DFT (r2SCAN) gives Ga3Zn4MgY2 in P-4m2, no. 115 a formation energy of -0.5 eV per atom.
DFT (r2SCAN) predicts that RuTi2Sc in Immm, no. 71 has a formation energy of -0.4 eV per atom.
r2SCAN with spin–orbit coupling predicts that electrons in Cu2CdGeTe3S in Cm (remark: The undoped crystal's own electrons and holes change the coefficient by 10 μV/K or more up to 10¹⁸ per cm³ at 300 K, up to 10¹⁹ at 600 K and up to 10¹⁹ at 900 K, and the second set's often at heavier doping and lower temperature too. Those values hang on the gap, and on giving electrons and holes the same relaxation time. r2SCAN usually makes a gap too narrow. HSE06 gives these bands a gap of 0.66 eV) has a Seebeck coefficient at 300 K (doping 1e+18 per cm³) of -277 μV/K, a Seebeck coefficient at 300 K (doping 1e+19 per cm³) of -148 μV/K and a Seebeck coefficient at 300 K (doping 1e+20 per cm³) of -56 μV/K.
r2SCAN+U shifted to the HSE06 gap predicts that NiAg2BaF6 in P2_1/c, no. 14 has an onset of direct absorption at 1 per μm of 4.88 eV, a calculated onset above band gap of 0.88 eV, an onset of direct absorption at 10 per μm of 6.60 eV, a direct absorption at 589 nm of 0.00 per μm and an efficiency of an ideal solar cell 0.5 μm thick by direct absorption of 0.0 %.
DFT (r2SCAN) predicts that ReNa2K3O6 in C2/m, no. 12 has an energy above hull of 9 meV/atom, a cohesive energy of 4.30 eV/atom, a density of 4.32 g/cm³ and a formation energy with spin-orbit coupling of -1.857 eV/atom.
r2SCAN+U shifted to the HSE06 gap predicts that cubic perovskite MnRbCl3 has an onset of direct absorption at 10 per μm of 5.68 eV, a direct absorption at 589 nm of 0.00 per μm and an efficiency of an ideal solar cell 0.5 μm thick by direct absorption of 0.0 %.
hybrid DFT (HSE06) gives Al2BAs3 in Imm2, no. 44 a calculated smallest direct gap of 1.735 eV.
DFT (r2SCAN) predicts that a NiZr2Ge2(20-1) slab in C2/m, no. 12 (no spin) has a work function of 3.3 eV.
r2SCAN+rVV10 with HSE06 band edges gives interstitial hydrogen (H_i) in In2BiSe4 in P4/nnc, no. 126 a transition level above valence band (+1/0) of 1.25 eV, a transition level below conduction band (+1/0) of 1.04 eV, a transition level above valence band (0/-1) of 1.70 eV and a transition level below conduction band (0/-1) of 0.60 eV.
r2SCAN+rVV10 gives In2SiTe in I-42d, no. 122 (temperature: 300) a lattice thermal conductivity along c at 300 K by the Boltzmann equation in r2SCAN of 5.48 W/(m K).
DFT (r2SCAN) predicts that ZnMgS2 in Cm, no. 8 has a vibrational free energy (50 K) of 43 meV/atom, a vibrational free energy (100 K) of 40 meV/atom, a vibrational free energy (200 K) of 26 meV/atom, a vibrational free energy (298 K) of 2 meV/atom, a vibrational free energy (600 K) of -112 meV/atom and a vibrational free energy (1000 K) of -322 meV/atom.
hybrid DFT (HSE06) predicts that C4H6FKN2O6S in P-1, no. 2 has a calculated layer band gap of 5.85 eV.
DFT (r2SCAN) predicts that Ba7HfB6O18 in R-3, no. 148 has a bulk over shear modulus of 1.96, a longitudinal sound speed of 4.42 km/s, a transverse sound speed of 2.44 km/s, a mean sound speed of 2.72 km/s, a Debye temperature of 328 K and a minimum lattice thermal conductivity of 0.85 W/(m K).
DFT (r2SCAN) predicts that a Co5FeMn6(112) slab in Immm, no. 71 has a work function of 4.0 eV.
DFT (r2SCAN) predicts that A15 AlNb3 in Pm-3n, no. 223 has a states at the Fermi level of 1.65 per eV per atom.
r2SCAN+U predicts that MnEu3O6 in R-3, no. 148 has a site moments (Eu) of 6.17 μB.
In experiments on Ba3NaN (P63/mmc), the band gap is 0 eV (metallic, no gap). DFT (r2SCAN) gives Ba3NaN in P6_3/mmc, no. 194 a calculated band gap of 0.0 eV.
hybrid DFT (HSE06) gives ZnGaAlSiAs4 in P-421m a calculated least direct gap of 1.90 eV, a calculated band gap with spin-orbit coupling of 1.82 eV, a density of 4.56 g/cm³ and an energy above competing phases of 3 meV/atom.
DFT (r2SCAN) gives TiPtSr2O6 in I4/m, no. 87 (remark: has imaginary modes) an electronic permittivity of 6.45, an ionic permittivity of 24.4, a refractive index of 2.54, a birefringence of 0.013, a reflectance below the gap of 0.189 and an electronic polarisability of 18.6 Å³ per formula unit.
DFT (r2SCAN) predicts that Ru2LiNaS6 in C2, no. 5 has an onset of strong absorption (10 per μm) of 1.241 eV, a reflectance at 589 nm of 34.24 %, a refractive index at 589 nm of 3.408, an extinction coefficient at 589 nm of 1.140, a refractive index at 193 nm of 1.697 and an extinction coefficient at 193 nm of 1.319.
HSE06+D3 predicts that a freestanding sheet of Sn2SSe3 in P-1, no. 2 (1 layer) has a cleavage energy of 0.2 J/m².
r2SCAN+U+rVV10 gives Co2NiO6 in Cmce, no. 64 (remark: elastically unstable) an elastic constant (C44) of -6.7 GPa, an elastic constant (C55) of 21.0 GPa and an elastic constant (C66) of 133 GPa.
BLYP gives wurtzite MgTe in P6_3mc, no. 186 (-3% uniaxial strain along [11-20], other dimensions held) a lowest optical phonon at the zone centre (negative if imaginary) of 46.04 cm⁻¹.
DFT (r2SCAN) gives Zn5Rh in Immm, no. 71 a states at the Fermi level per eV per atom of its element (Rh 4d) of 0.33 and a states at the Fermi level per eV per atom of its element (Zn 3d) of 0.005.
DFT (r2SCAN) predicts that PtNa2TeO6 in P-31c, no. 163 (at 300 K) has a lattice thermal conductivity (a) of 12 W/(m K), a lattice thermal conductivity (b) of 12 W/(m K) and a lattice thermal conductivity (c) of 2.6 W/(m K).
r2SCAN+rVV10 with HSE06 band edges predicts that niobium on the titanium site (Nb_Ti) in TiBa2S4 in Pnma, no. 62 (in the growth that favours it most) (remark: further charges may be stable) has a formation energy with Fermi level in mid gap of 0.23 eV.
DFT (r2SCAN) gives HfAg3NaS4 in P-43m, no. 215 (+2.25% shear strain between [001] and [110]) a static dielectric constant of 7.
DFT (r2SCAN) predicts that Al2YSi2 in P-3m1, no. 164 has an electrons per atom (filled shells, Y 4d) of 2.2, a band centre from the Fermi level (filled shells, Y 4d) of -3.04 eV, an electrons per atom (filled shells, Al 3p) of 1.9, a band centre from the Fermi level (filled shells, Al 3p) of -5.07 eV, an electrons per atom (filled shells, Si 3p) of 3.2 and a band centre from the Fermi level (filled shells, Si 3p) of -3.59 eV.
r2SCAN with HSE06 band edges predicts that sulfur on the oxygen site (S_O) in rutile GeO2 has a zero phonon line (electron capture at charge +1) of 2.26 eV.
DFT (r2SCAN) predicts that Sr4PdIn3 in Pmm2 has a volume of 34 Å³ per atom.
DFT (r2SCAN) predicts that CoCaSrN2 in C2/m, no. 12 has a bulk modulus of 52 GPa.
r2SCAN+rVV10 gives AmNaFr2Cl6 in Fm-3m, no. 225 a field gradient Vzz (Cl) of 3.15 ×10²¹ V/m², a field gradient's asymmetry (Cl) of 0.17, a quadrupole coupling size (Cl) of 6.21 MHz and a highest NQR line (Cl) of 3.12 MHz.